DFT results

L12 AuCu3; anisotropic Eliashberg theory in PBEsol; superconducting transition temperature from anisotropic Eliashberg theory 0.0 K
Gd2Ni2Al (space group Immm); DFT-r2SCAN (remark: the magnetic order is undecided); maximum local magnetic moment 7.19 Bohr magnetons; abs((N_↑ − N_↓)/(N_↑ + N_↓)) at E_F 17 %
TaNbN2 (space group P-6m2); DFT-r2SCAN; atomic volume 10.8 Å³/atom
Ba2N (space group R-3m); rVV10; DOS near E_F (about ±0.2 eV) 0.657 states/eV per atom; average band velocity magnitude at E_F 2.772 10⁵ m/s
Zn(IO3)2 (zinc iodate) (space group P2_1, monoclinic); r2SCAN, for one domain at 0 K; unsigned longitudinal piezoelectric modulus d in the c direction 0.0 pC/N
H6LuSrTc (space group F-43m, cubic); DFT-HSE06; theoretical minimum direct energy gap 3.24 eV
Cl3GaTe2Zn2 (space group C2, monoclinic); r2SCAN+rVV10; theoretical bandgap 3.18 eV
AsBaMg2P (space group P4mm, tetragonal); PET-OMat-S+D3(BJ) (machine-learned potential); lowest zone-center optical phonon frequency (negative if imaginary) 75.53 cm^-1
CsInPo2 (space group I4/mcm); DFT-HSE06; theoretical bandgap 1.47 eV
Cl4MnSn (space group Fdd2, orthorhombic); r2SCAN+U+rVV10; largest altermagnetic splitting between spin-up and spin-down bands 0.14 eV; mean altermagnetic band splitting 0.032 eV; energy gain of the most stable altermagnetic configuration over the lowest non-altermagnetic one 2.9 meV per magnetic atom
Al2B2O7Sr (space group R-3c, rhombohedral); DFT-r2SCAN; atomic volume 13.9 Å³/atom; vs measured: volume = 13.76 Å³/atom (diffraction)
C2NTa3 (space group R3m, rhombohedral); DFT-r2SCAN; atomic volume 10.9 Å³/atom
In (space group I4/mmm), -1.2% uniaxial strain along [100]; DFT-PBEsol (remark: doubtful: the k-mesh, or the interpolation on it, may be too coarse); average nearest-neighbor distance ⟨d_NN⟩ 3.275 angstrom; mean transverse strain ε_trans 0.539 %
BPSe4 (space group I-4, tetragonal); DFT-PBE; conduction-band effective mass 0.85 m_e
Sr2TaO3N (space group P42/m); r2SCANh; atomic volume 14.7 Å³/atom
CaIn2P2 (space group P6_3/mmc, hexagonal); r2SCAN+rVV10; conduction-band effective mass 0.30 m_e
Li3Sb (lithium antimonide) (space group Fm-3m, cubic), -0.75% uniaxial deformation along [111]; DFT-r2SCAN; a-axis length 6.515 angstrom; crystallographic density D_x 3.424 g/cm^3; average nearest-neighbor distance ⟨d_NN⟩ 2.806 angstrom; smallest first-neighbour distance of antimony 2.804 angstrom; longest Sb–X distance (X = first-shell neighbor) 2.827 angstrom; mean transverse strain ε_trans 0.010 %; vs measured: unstrained Li3Sb (Fm-3m): a = 6.576 Å; unstrained Li3Sb (β, Fm-3m): density = 3.34 g/cm³ (X-ray density)
FeS (iron(II) sulfide) (space group P4/nmm, tetragonal), isolated sheet, 5L; PBE+D3(BJ) (remark: doubtful); DOS near E_F (about ±0.2 eV) 0.515 states/eV per atom
ordered PtCd3.5Zn0.5 (space group R-3m, rhombohedral); DFT-r2SCAN; atomic volume 23.4 Å³/atom
NaCaSbO4 (space group P21); DFT-r2SCAN; theoretical minimum direct energy gap 3.08 eV
BaKMoO6W (space group F-43m, cubic); r2SCAN+U; E_f -2.51 eV/atom
CdNiO2 (space group Fd-3m, cubic); r2SCAN+U; crystallographic density D_x 7.66 g/cm^3; ΔE vs. competing phases 68 meV/atom
Cl3Rb (space group Pnma, orthorhombic); r2SCAN+rVV10; crystallographic density D_x 2.75 g/cm^3; ΔE vs. competing phases -39 meV/atom; crystal binding energy relative to isolated atoms 2.49 eV/atom
B3Co2Fe4 (space group I4/mcm, tetragonal); DFT-r2SCAN; maximum local magnetic moment 2.44 Bohr magnetons; magnetic polarization J 1.75 T; abs((N_↑ − N_↓)/(N_↑ + N_↓)) at E_F 66 %; magnetic energy difference ΔE = E_other − E_FM (lowest-energy other order) 120 meV per magnetic atom
wurtzite magnesium sulfide; SCAN; atomic volume 22.4 Å³/atom; vs measured: MgS (Fm-3m): volume = 17.61 Å³/atom (diffraction)
Cs2AgBiBr6 (cesium silver bismuth bromide) (space group Fm-3m, cubic); PET-OMAD-S (machine-learned potential); atomic volume 35.0 Å³/atom
AgLuOTe (space group P4bm, tetragonal); r2SCAN+D4; crystallographic density D_x 9.05 g/cm^3; ΔE vs. competing phases 58 meV/atom
Co2NbPt (space group I-4m2, tetragonal), double counting: fixed, kelvin: 600; PBEsol+DMFT at 600 K with a fixed double counting; proportion of states on the magnetic ions at the poorer edge of the DMFT band gap, defined as 0 if the gap is absent or set by a broad band 0.0 %
Cu3IO (space group Pm-3m, cubic); DFT-PBEsol; crystallographic density D_x 7.703 g/cm^3; average nearest-neighbor distance ⟨d_NN⟩ 2.251 angstrom; a-axis length 4.158 angstrom; mean distance d_avg of the 2 nearest atoms from the Cu site 2.079 angstrom
LiInRh4O8 (space group F-43m); DFT-r2SCAN; atomic volume 11.6 Å³/atom
PN2H (phospham) (space group C2, monoclinic); DFT-r2SCAN; crystallographic density D_x 1.81 g/cm^3; ΔE vs. competing phases 110 meV/atom; crystal binding energy relative to isolated atoms 4.19 eV/atom
As4BeMg (space group F222, orthorhombic); DFT-HSE06; E_f -0.22 eV/atom